crystal, space group, system, method, remark, magnetic moment [Bohr magnetons per atom], expt.
CoCu6, C2/m, -, vdW-DF, -, 0.19, -
monoclinic CrCdF5, "C2/c, no. 15", -, r2SCAN+U, -, 0.00, -
trigonal CdHfLiB3, "P-3m1, no. 164", -, DFT (r2SCAN), -, 0.00, -
YbYAl6(BO3)8, R32, -, DFT (r2SCAN), -, 0.03, -
Ti8GaC4, I4/m, -, DFT-PBEsol, -, 0.00, -
orthorhombic GeSi2S6, "Fdd2, no. 43", -, r2SCAN+rVV10, -, 0.00, -
tetragonal Zn3La5, "P4/mmm, no. 123", -, DFT (r2SCAN), -, 0.18, -
tetragonal SnAu2Li2Sb, "P-4m2, no. 115", -, DFT-PBEsol, -, 0.00, -
monoclinic MnHf2S4, "C2/m, no. 12", -, mTASK, -, 0.57, -
AlZrNbO6, P321, -, DFT (r2SCAN), -, 0.00, -
rhombohedral Ir2NiCa7O12, "R32, no. 155", -, r2SCAN+U, -, 0.00, -
trigonal Zn2CaO3, "P3m1, no. 156", -, DFT (r2SCAN), the magnetic order is undecided, 0.01, -
cubic NbCsN2, "Fd-3m, no. 227", -, DFT (r2SCAN), -, 0.00, -
Heusler GaCo2Fe, -, at a pressure of 3 GPa, BEEF-vdW, -, 1.25, GaCo2Fe (Fm-3m) at ambient pressure: saturation moment per atom 1.26 μB
rhombohedral Mg2SrBa3Te2O12, "R3m, no. 160", -, DFT (r2SCAN), -, 0.00, -
Li3UN3, I4mm, -, hybrid DFT (HSE06), -, 0.00, -